{"compound": "α-niobium subcarbide", "space_group": "Pnma", "method": "r2SCAN meta-GGA", "width of the hyperbolic range of photon energy [eV]": 0.00, "chroma C*": 2, "lightness L*": 77, "redness a*": 0.00, "yellowness b*": 2, "least plasma energy over polarisations [eV]": 2.12}
{"compound": "4H-indium(III) phosphide", "space_group": "P63mc", "method": "r2SCAN meta-GGA", "density [g/cm³]": 4.70, "energy above competing phases [meV/atom]": -279, "cohesive energy [eV/atom]": 3.27, "experiment": "InP (F-43m): cohesive energy 3.48 eV per atom; InP (zincblende, F-43m): density 4810 kg/m³ (298 K)"}
{"compound": "BaTl2", "space_group": "P63/mmc", "method": "r2SCAN meta-GGA", "formation energy [eV/atom]": -0.51}
{"compound": "rock-salt AgCl", "space_group": "Fm-3m", "system": "started as P21/m", "method": "MACE-MPA-0 (machine-learned potential)", "volume [Å³/atom]": 22.3, "experiment": "volume 21.33 Å³/atom (diffraction)"}